First-principles data

tetragonal Ca2RhIn8 [P4/mmm] was studied in r2SCAN meta-GGA, where its unscreened Drude plasma frequency ħω_p equals 4.95 eV, its smallest principal Drude plasma energy ħω_p equals 4.02 eV, its lowest plasmon energy ħω_pl equals 11.70 eV, its plasmonic figure of merit −ε′/ε″ at 633 nm equals 0.85, its solar absorptance of an opaque sample equals 26 % and its VLT (10 nm film) equals 19 %.
C12H8Cl2FeO4S8 [P-1] was studied in r2SCAN+rVV10, where its B/G equals 2.24, its longitudinal speed of sound equals 3.57 km/s, its v_t equals 1.89 km/s, its average sound velocity equals 2.11 km/s, its Debye temperature θ_D equals 261 K and its glass limit of κ_lat equals 0.71 W m-1 K-1.
Mg on Ba's site in Ba2MgSi2O7 [P-421m] (in the growth that favours it most) was studied in r2SCAN with HSE06 band edges, where its energy of formation for net charge -1 with the electron chemical potential at the VBM equals 7.66 eV and its energy of formation for net charge -2 with the electron chemical potential at the VBM equals 14.24 eV.
TaIrAl [P-62m] was studied in PET-MAD-S 1.6 (machine-learned potential), where its average volume per atom equals 15 Å^3/atom.
Within r2SCAN meta-GGA, tetragonal Y2MnIr4Ge3 [P-4m2] is found to have an intraband plasma frequency of 2.18 eV, an rms electron group velocity at E_F of 2.51 ×10⁵ m/s, an electrical resistivity times electron MFP of 31.9 ×10⁻¹⁶ Ω m², an ω_p,min of 1.78 eV, an ω_p,max of 2.35 eV and a best-axis ρλ of 28.2 ×10⁻¹⁶ Ω m².
Within r2SCAN+rVV10, monoclinic K2MnPu2Se6 [C2/m] is found to have a J_s of 0.46 T.
Within r2SCAN+U, orthorhombic CrRhO4 [Cmmm] is found to have a reflection dip wavelength λ_dip of 570 nm and a reflectance at the dip of 18 %.
Within BLYP, ScF3 [Pm-3m] is found to have a bulk modulus of 87 GPa. In experiments on ScF3 (Pm-3m), the bulk modulus is 60 GPa (powder, high-pressure diffraction in silicone oil).
Within r2SCAN meta-GGA, the (110) surface of LiNbFeSn [F-43m] (6.5 Å film) is found to have a largest local magnetic moment (spin contribution) of 2.432 μ_B.
Within r2SCAN meta-GGA, triclinic YMo6Se4S4 [P1] is found to have an occupied S 3p band centre relative to E_F of -3.89 eV.
a (02-21)-oriented rhombohedral PrMg2Ni9 surface [R-3m] was studied in r2SCAN meta-GGA, where its surface energy σ equals 1.8 J/m2.
a bcc Nb(110)/orthorhombic AlInN2(100) [wurtzite (11-20)] junction, fit 2 was studied in r2SCAN+rVV10 (remark: this method failed a lab check: work of separation), where its ideal work of separation equals 3.23 J/m2.
trigonal Y3Zn2Al [P-3m1] was studied in r2SCAN meta-GGA, where its ⟨V_Bader⟩(Y) equals 17.7 Å³, its ⟨V_Bader⟩(Zn) equals 26.9 Å³ and its ⟨V_Bader⟩(Al) equals 31.2 Å³.
BaCaAg2P2 [P-3m1] was studied in r2SCAN + spin-orbit coupling (remark: The undoped crystal's own electrons and holes change the coefficient by 10 μV/K or more up to 10¹⁹ per cm³ at 600 K and up to 10¹⁹ at 900 K, and the second set's often at heavier doping and lower temperature too. Those values hang on the gap, and on giving electrons and holes the same relaxation time. r2SCAN usually makes a gap too narrow. HSE06 gives these bands a gap of 0.55 eV), where its intrinsic Seebeck coefficient at 300 K with DOS scattering equals 421 μV K⁻¹, its intrinsic Seebeck coefficient at 600 K with DOS scattering equals 247 μV K⁻¹ and its intrinsic Seebeck coefficient at 900 K with DOS scattering equals 185 μV K⁻¹.
monoclinic TaAu5 [C2/m] (-1.5% biaxial strain parallel to (001)) was studied in EAM (force field) (remark: doubtful: it relaxed to a cell whose proportions differ from the given one's by over 8%), where its average volume per atom equals 17 Å^3/atom.
LaPdSbO6 [P312] was studied in r2SCAN meta-GGA, where its Raman shift of the strongest line equals 583 cm-1, its percent of the area under the Raman spectrum due to the strongest band equals 31, its scattering efficiency of the strongest Raman line equals 730 ×10⁻⁹ per cm per sr, its total Raman scattering efficiency equals 2400 ×10⁻⁹ per cm per sr and its average electronic permittivity ε_el equals 4.96.
Within r2SCAN meta-GGA, orthorhombic Ba4AlSbO8 [Cmmm] is found to have a total (electronic + ionic) dielectric constant of 18.
the tetragonal K2HgO2(001)/tetragonal SrMoO4(001) heterojunction was studied in r2SCAN+rVV10 with HSE06 band edges, where its valence band lineup (K2HgO2 measured from SrMoO4) equals 2.11 eV and its conduction band lineup (K2HgO2 measured from SrMoO4) equals 0.218 eV.
Within r2SCAN+rVV10, trigonal GeTeSe [P3m1] is found to have a net magnetic moment μ of 0.0 μB/atom.
tetragonal Bi14MoO24 [I4/m] was studied in r2SCAN meta-GGA, where its electron occupation of the 2p subshell per oxygen atom equals 5.0 and its occupied O 2p band center relative to the valence band maximum equals -2.31 eV.
Within r2SCAN meta-GGA, monoclinic CaPb2PuO6 [P21/c] is found to have an effective density of states at the valence band edge at 300 K of 1.8e+20 per cm³, a valence-band separation E_v1 − E_v2 within the VBM spin channel of 0.07 eV and a splitting between the highest spin-up and highest spin-down valence states of 0.65 eV.
Within r2SCAN meta-GGA, S in place of N at the interface of In0.25Ga0.75N on GaN(0001) (0.95×10¹⁴ per cm²) is found to have a ΔE_seg (GaN bulk → interface) of -0.65 eV and a ΔE_seg (In0.25Ga0.75N bulk → interface) of -0.18 eV.
tetragonal CsNaHgTe2 [I-4m2] was studied in r2SCAN+rVV10, where its energy above the ground-state hull equals 0.0 meV per atom, its cohesive energy (E_coh) equals 2.41 eV/atom, its density equals 5.76 g/cm³ and its formation energy with SOC equals -0.878 eV/atom.
tetragonal Sr2Zn3Ga4Pb [P-4m2] (+0.8% strain applied along the [110] axis) was studied in mBEEF, where its computed band gap equals 0.0 eV.
Within r2SCAN+rVV10, triclinic C12H14N4O4 [P-1] is found to have an energy above the ground-state hull of 398 meV per atom, a cohesive energy (E_coh) of 4.68 eV/atom and a density of 1.57 g/cm³.
Within r2SCAN meta-GGA, monoclinic LuRuGa2 [P21/m] is found to have an electron occupation of the 4s subshell per gallium atom of 1.0, an occupied Ga 4s band centre relative to E_F of -6.92 eV, an electron occupation of the 4p subshell per gallium atom of 2.2 and an occupied Ga 4p band centre relative to E_F of -3.16 eV.
tetragonal Mn2CuGa [P4/mmm] was studied in DFT-LDA, where its ΔH_f equals 0.1 eV/atom.
Within r2SCAN+rVV10, monoclinic BaAlSbS4 [P21/m] is found to have an energy above the ground-state hull of 84 meV per atom, a cohesive energy (E_coh) of 4.30 eV/atom, a density of 3.67 g/cm³ and a formation energy with SOC of -1.289 eV/atom.
monoclinic Pr3ReO8 [P21/c] was studied in r2SCAN meta-GGA, where its first-neighbor distance r(Re–O) equals 1.81 angstrom and its first-neighbor distance r(Pr–O) equals 2.29 angstrom.
Within r2SCAN + spin-orbit coupling, tetragonal Rb2RaTa2O7 [I4/mmm] is found to have a SOC-induced valence-band spin splitting of 0.00 meV, an α (VB spin splitting) of 0.00 eV Å, a CB spin splitting of 0.00 meV and a CB spin-splitting coefficient α of 0.00 eV Å.
monoclinic Ca2NiNbO6 [P21/m] was studied in r2SCAN+U, where its average volume per atom equals 11 Å^3/atom.
Magnéli phase V6O11 was studied in r2SCAN+U+rVV10, where its bulk modulus equals 205 GPa.